First-principles data

GeCoSi (F-43m) was studied in GGA-PBEsol, where its density of states within about 0.2 eV of the Fermi energy equals 0.432 states/eV per atom, its avg. Fermi velocity vF equals 6.501 10⁵ m/s, its Hill shear modulus equals 51.84 GPa, its E_Hill equals 140.0 GPa, its elastic constant C11 equals 211.4 GPa and its elastic constant C12 equals 128.7 GPa.
CsSb2F7 (Fmm2) was studied in r²SCAN, where its ρ equals 4.26 g/cm³, its energy relative to competing phases equals 50 meV/atom and its atomisation energy per atom equals 3.80 eV atom⁻¹.
Within SevenNet-0 (machine-learned potential), tetragonal BaO2 (I4/mmm) (+1.2% biaxial strain in the (001) plane) is found to have an energy relative to the unstrained structure of 2.366 meV/atom and an average in-plane stress (tensile positive) of 1.762 GPa.
Within GGA-PBE, C54 NbSi2 (Fddd) is found to have an average volume per atom of 14.8 Å³/atom. In the lab, NbSi2 (P6222) shows a volume of 14.60 Å³/atom (diffraction).
A sheet of HfSnS2Se2 (P2/m) (2 layers) was studied in PBE+D3(BJ), where its cleavage energy equals 0.37 J m⁻².
Within r²SCAN, LiCaMnH8 (I-4) is found to have an average volume per atom of 8.3 Å³/atom.
Within r²SCAN, Sr2NCl (R-3m) is found to have a theoretical EP at the smallest direct gap of 0.52 eV.
Within PET-OMAD-S (machine-learned potential), cubic ZnS (-0.8% strain applied along the [111] axis) is found to have an energy relative to the unstrained structure of 0.445 meV/atom and a uniaxial stress (tension positive) of -0.930 GPa.
Within PBEsol+U+V, Cs4NiO5 (P-1) (element: Ni) is found to have an average Hubbard interaction ⟨U⟩ by the linear-response (LR) method of 9.00 eV, a mean linear-response V (metal–ligand) of 1.26 eV and a d character of the VBM (PBEsol+U+V) of 0.0 %.
Within r²SCAN, MnCoAs (P-62m) is found to have a maximum atomic magnetic moment μ_max of 3.67 Bohr magnetons, a spontaneous magnetization of 1.27 T, a spin polarization ratio at the Fermi energy (absolute value) of 5 % and an energy change from FM to the most stable non-FM ordering of 11 meV per magnetic atom.
LiEuAs (P-6m2) was studied in r2SCAN+rVV10, where its maximum atomic magnetic moment μ_max equals 6.87 Bohr magnetons, its spontaneous magnetization equals 1.24 T, its spin polarization ratio at the Fermi energy (absolute value) equals 100 % and its energy change from FM to the most stable non-FM ordering equals 8 meV per magnetic atom.
Pb3WO6 (Cmc21) was studied in GGA-PBE, where its magnetic moment equals 0.00 μ_B/atom.